Computed values

With HSE, we obtain for triclinic CsRb2WCl8 (P-1, #2) a sizes of the largest moments within atomic spheres (W) of 0.60 μB.

With HSE06+D3(BJ), we obtain for a sheet of VTe4 (P4/nbm) (1 layer) a density of states within about 0.2 eV of the Fermi level of 0.115 states/eV per atom and a largest spin moment on one atom of 2.020 μB.

With r²SCAN, we obtain for a (1 0 0)-oriented surface of orthorhombic FeAl3Si2 (Pbcn, #60) (without spin polarization) a surface energy of 1.4 J/m2.

With r²SCAN, we obtain for tetragonal DyNiB4 (I4/mmm, #139) a unscreened plasma energy of free electrons of 2.81 eV, a lowest plasmon of 19.74 eV, a sunlight absorbed by an opaque piece of 49 %, a daylight through a 10 nm film of 30 %, a width of hyperbolic range of 0.00 eV and a mean interband ε2 from 800 to 2500 nm of 29.

Calculations on orthorhombic Cu3SbSe4 (Pmn2_1, #31) with r²SCAN yield a band centre from the Fermi level (filled shells, Se 4p) of -3.92 eV.

Calculations on monoclinic Sr3Pt4Ga2 (C2/m, #12) with r²SCAN yield a colour CIELAB (L*) of 76, a colour CIELAB (a*) of 1, a colour CIELAB (b*) of 1 and a colour CIELAB (C*) of 1.

With r²SCAN, we obtain for Pb3SnS4 (R-3m) a formation energy of -0.6 eV/atom.

With r²SCAN+rVV10, we obtain for Pnma BaI2(001) on F-43m CdTe(111)B a work of separation of 0.45 J/m², a shortest distance across of 2.83 Å and an interface dipole of -1.62 eV.

Calculations on tetragonal Ca2YPt7P3 (I-4m2, #119) with r²SCAN yield a formation energy of -1.1 eV/atom.

With GGA-PBEsol, we obtain for HfGeS2 (R-3m) an elastic constant C13 of 21.44 GPa, an elastic constant C33 of 176.1 GPa, an elastic constant C44 of 8.12 GPa, a Drude plasma energy (mean over directions) of 5.135 eV, a Drude plasma energy (in the basal plane) of 5.563 eV and a Drude plasma energy (along c) of 4.150 eV.

Calculations on tetragonal MgCdHg2S4 (I-42m, #121) with HSE yield a calculated band gap of 1.7 eV.

With r²SCAN, we obtain for orthorhombic HfTa3Co2 (Fmm2, #42) a magnetic moment of 0.0 μB/atom.

Calculations on triclinic CrWF7 (P-1, #2) with r²SCAN+U+rVV10 yield a formation energy of -2.8 eV/atom.

Calculations on rhombohedral ordered Zr0.5Ti0.5Mn2 (R3m, #160) (double counting: fixed, bands: r2scan, kelvin: 600) with r²SCAN+DMFT at 600 K with a fixed double counting yield a magnetic ions' share of the states at the poorer edge of the gap by DMFT, taken as 0 if there is no gap or a wide band sets it of 0.00 %.

With r²SCAN, we obtain for monoclinic C8H10N2O3 (Cc, #9) a r2SCAN gap without the coupling of 2.83 eV.

Calculations on a (1 0 1)-oriented surface of orthorhombic chromium phosphide (Pnma, #62) (top layer P, then CrP) with r²SCAN yield an outer atoms move out from slab middle (P) of -0.01 Å.

With r²SCAN, we obtain for orthorhombic CeTe2O6 (Pbcn, #60) a density of 5.98 g/cm³, an energy above competing phases of 68 meV/atom and a cohesive energy of 4.72 eV/atom.

With r²SCAN+SOC, we obtain for CB electrons in rhombohedral ordered Ga0.5Al0.5O (R-3m, #166) (remark: The undoped crystal's own electrons and holes change the coefficient by 10 μV/K or more up to 10²⁰ per cm³ at 300 K, up to 10²⁰ at 600 K and up to 10²⁰ at 900 K, and the second set's often at heavier doping and lower temperature too. Those values, of which some even have their sign reversed, hang on the overlap, and on giving electrons and holes the same relaxation time. r2SCAN can close a real gap. HSE06 gives these bands a gap of 0.08 eV) a Seebeck coefficient at 600 K (doping 1e+18 per cm³) of 55 μV/K, a Seebeck coefficient at 600 K (doping 1e+19 per cm³) of 48 μV/K, a Seebeck coefficient at 600 K (doping 1e+20 per cm³) of -44 μV/K and a Seebeck coefficient at 600 K (doping 1e+21 per cm³) of -89 μV/K.

Calculations on nitrogen replacing oxygen (N_O) in orthorhombic Lu2WO6 (P2_12_12_1, #19) (site 4a: 0.18 0.64 0.82) with r²SCAN with HSE06 band edges (remark: further charges may be stable) yield a transition level above valence band (0/-1) of 2.16 eV and a transition level below conduction band (0/-1) of 2.81 eV.

Calculations on tetragonal LaRhGa2Al4 (P4/mmm, #123) with r²SCAN yield a states at the Fermi level of 0.27 per eV per atom.

With r²SCAN+SOC, we obtain for holes in cotunnite (lead chloride) a Seebeck coefficient at 600 K (doping 1e+18 per cm³) of 796 μV/K, a Seebeck coefficient at 600 K (doping 1e+19 per cm³) of 597 μV/K, a Seebeck coefficient at 600 K (doping 1e+20 per cm³) of 400 μV/K and a Seebeck coefficient at 600 K (doping 1e+21 per cm³) of 212 μV/K.

Calculations on C7H7CaNO6 (C2/c) with r²SCAN+SOC yield a r2SCAN gap with the coupling of 3.89 eV.

Calculations on orthorhombic LaZr2Ge (Cmcm, #63) with MACE-MPA-0 (machine-learned potential) yield a lowest optical phonon at the zone centre (negative if imaginary) of 53.74 cm⁻¹.

In the lab, Os2Si3 (Pbcn) shows a = 11.094, b = 8.927, c = 5.551 Å (diffraction, on the paper's own axes). Calculations on Os2Si3 (Pbcn) with HSEsol yield a lattice constant a of 11.072 Å, a lattice constant b of 8.901 Å and a lattice constant c of 5.542 Å.

Calculations on hexagonal LaCo3Zn2 (P6/mmm, #191) with r²SCAN yield a magnetisation of 0.52 T and a spin polarisation at Fermi level of 3 %.

With r²SCAN+rVV10, we obtain for a hexagonal TaSi2(10-10)/tetragonal Bi2OS2(001) junction a shortest distance across of 2.23 Å.

Calculations on monoclinic BaTe2O7 (C2/c, #15) with DD-RSH-CAM with spin-orbit coupling yield a calculated excess of the least direct gap over the band gap by DD-RSH-CAM of 0.03 eV.

With r²SCAN+rVV10, we obtain for Dy2ErIn3Te6 (C2/m) (remark: 4f levels left out) a calculated band gap with spin-orbit coupling of 0.00 eV.

With r²SCAN, we obtain for cubic silver thioarsenate (P-43n, #218) (remark: has imaginary modes) an electronic permittivity of 7.44, an ionic permittivity of 6.27, a refractive index of 2.73, a birefringence of 0.000, a reflectance below the gap of 0.215 and an electronic polarisability of 28.2 Å³ per formula unit.

Calculations on LaMoRuP2 (I-4m2) with r²SCAN yield a mean Bader charge (La) of 1.54 e, a mean Bader charge (Mo) of 0.49 e, a mean Bader charge (Ru) of -0.33 e and a mean Bader charge (P) of -0.85 e.

Calculations on a (1 0 0)-oriented surface of monoclinic Al6PAs5 (C2, #5) (thickness t = 17.9 Å) with TASK yield a surface ionization energy of 5.8 eV.

With r²SCAN, we obtain for rhombohedral La6CoIr2Pt (R3, #146) a bulk modulus of 49 GPa.